Reported measurements

[experimental] La2NCl3 (Ibam, 24 atoms per cell): volume of the unit cell = 589 Å³
[experimental] LiMgN (filled zincblende, F-43m, Z = 4): volume of the unit cell = 122.8 Å³
[experimental] KZnP2H5O9 (P-1, 36 atoms per cell, 298 K, diffraction): volume of the unit cell = 410.9 Å³
[experimental] BaMnAsF (tetragonal ZrCuSiAs-type, P4/nmm, 8 atoms per cell, 4 K, neutron powder diffraction): volume of the unit cell = 173.8 Å³
[experimental] SrH2C2O4 (P212121, Z = 4, 100 K, diffraction): volume of the unit cell = 430.5 Å³
[experimental] ZnF2 (P42/mnm, 6 atoms per cell, 293 K, diffraction): volume of the unit cell = 69.33 Å³
[experimental] N (β, P63/mmc, 4 atoms per cell, below -210.004 C): volume of the unit cell = 93.81 Å³
[experimental] CaCoSi (P4/nmm, Z = 2, X-ray diffraction): volume of the unit cell = 112.1 Å³
[experimental] CH7O4N7 (P-1, Z = 2, 293 K, diffraction): volume of the unit cell = 367.1 Å³
[experimental] V6Cu11O26 (P-1, Z = 1, diffraction): volume of the unit cell = 494.1 Å³
[experimental] Ba3Ta2Se9 (P21/c, 56 atoms per cell, 273 K, diffraction): volume of the unit cell = 1589 Å³
[experimental] K3VS4 (orthorhombic K3[VS4], Pnma, Z = 4, 130 K, Pnma setting, single crystal XRD): volume of the unit cell = 866.5 Å³